crystal & space group & case & functional & remark & result & expt. \\
\hline
rhombohedral InTiSeS & R3m, #160 & - & PBEsol+DMFT & - & coefficient of the T-linear term in the electronic heat capacity 6.780 mJ/(mol K²) & - \\
orthorhombic Ru$_4$CaSi$_2$ & Cmmm, #65 & - & r²SCAN & - & energy above the convex hull 72 meV atom⁻¹; cohesion energy 5.72 eV atom⁻¹; density of states at the Fermi level 0.31 per eV per atom; bare electronic specific heat coefficient γ 5.11 mJ/(mol K²); density 7.59 g cm⁻³ & - \\
tetragonal PtRuCaSi$_2$ & I$\bar{4}$m2, #119 & - & PBEsol+DMFT & - & coefficient of the T-linear term in the electronic heat capacity 3.625 mJ/(mol K²) & - \\
NaPtO3 & R-3 & - & r²SCAN & - & energy above the convex hull 40 meV atom⁻¹; cohesion energy 4.01 eV atom⁻¹; density of states at the Fermi level 0.08 per eV per atom; bare electronic specific heat coefficient γ 0.90 mJ/(mol K²); density 7.04 g cm⁻³; SOC-corrected formation energy -0.979 eV atom⁻¹ & - \\
Ca2LaAu & Pnma & - & r²SCAN & - & energy above the convex hull 47 meV atom⁻¹; cohesion energy 3.33 eV atom⁻¹; density of states at the Fermi level 0.89 per eV per atom; bare electronic specific heat coefficient γ 8.36 mJ/(mol K²); density 5.18 g cm⁻³; SOC-corrected formation energy -0.465 eV atom⁻¹ & - \\
monoclinic SnAgPd$_4$(100) & C2/m, #12 & 4.2 Å slab & PBEsol+DMFT & - & coefficient of the T-linear term in the electronic heat capacity 9.882 mJ/(mol K²) & - \\
orthorhombic Ru$_3$Mo & Pmm2, #25 & - & r²SCAN & - & constant-volume heat capacity at 50 K 18.8 J/(mol K); constant-volume heat capacity at 100 K 58.8 J/(mol K); constant-volume heat capacity at 200 K 86.4 J/(mol K); constant-volume heat capacity at 298 K 93.6 J/(mol K); constant-volume heat capacity at 600 K 98.0 J/(mol K); constant-volume heat capacity at 1000 K 99.2 J/(mol K) & - \\
Co3BSn & Pm-3m & - & PBEsol+DMFT & - & coefficient of the T-linear term in the electronic heat capacity 8.725 mJ/(mol K²) & - \\
hexagonal Ga$_3$Ir$_2$V$_3$ & P$\bar{6}$2m, #189 & - & r²SCAN & - & energy above the convex hull 89 meV atom⁻¹; cohesion energy 5.01 eV atom⁻¹; density of states at the Fermi level 0.59 per eV per atom; bare electronic specific heat coefficient γ 11.12 mJ/(mol K²); density 10.61 g cm⁻³; SOC-corrected formation energy -0.413 eV atom⁻¹ & - \\
a-Hf-Ba-Al-O (cation ratio Hf:Ba:Al = 79:12:9) & - & - & r2SCAN+rVV10 & a learned potential made the glass & vibrational entropy (300 K) 2.54 k_B per atom; zero-point vibrational energy (ZPVE) 66.9 meV atom⁻¹ & - \\
orthorhombic GaTi$_3$O & Cmcm, #63 & - & PBEsol+DMFT & - & coefficient of the T-linear term in the electronic heat capacity 10.995 mJ/(mol K²) & - \\
cubic Zn$_2$ScY & Fm$\bar{3}$m, #225 & - & r²SCAN & - & energy above the convex hull 15 meV atom⁻¹; cohesion energy 3.15 eV atom⁻¹; density of states at the Fermi level 0.85 per eV per atom; bare electronic specific heat coefficient γ 8.04 mJ/(mol K²); density 5.34 g cm⁻³ & - \\
orthorhombic Al$_8$Co$_2$Pr & Pbam, #55 & - & r2SCAN+DMFT at 600 K with a fixed double counting & 4f levels left out & percentage of magnetic-ion-derived states at the poorer edge of the DMFT gap E$_g$, reported as 0 if E$_g$ is zero or set by a wide band 0.00 %; electronic heat capacity coefficient by DMFT 11 mJ/(mol K²) & - \\
cubic Sn$_2$Lu$_2$O$_7$ & Fd$\bar{3}$m, #227 & - & r2SCAN, quasi-harmonic to first order, at constant pressure, with the electrons' part, if any & - & r2SCAN-calculated heat capacity Cp at 300 K 218 J/(mol K) & heat capacity 212.4 J/(mol K) (powder, 298.15 K, adiabatic calorimetry) \\
tetragonal PdNiO$_2$ & I4$_1$22, #98 & - & r²SCAN & - & mean coefficient of linear thermal expansion at T = 300 K 5.140 ppm/°C; thermodynamic Grüneisen parameter γ$_{th}$ at 300 K 1.029; constant-pressure heat capacity at 300 K 75.72 J/(mol K); S(298.15 K) 73.12 J/(mol K) & - \\
orthorhombic Ni$_5$CoSi$_3$ & Pnma, #62 & - & r2SCAN+DMFT at 600 K with a fixed double counting & - & percentage of magnetic-ion-derived states at the poorer edge of the DMFT gap E$_g$, reported as 0 if E$_g$ is zero or set by a wide band 0.00 %; electronic heat capacity coefficient by DMFT 7.2 mJ/(mol K²) & - \\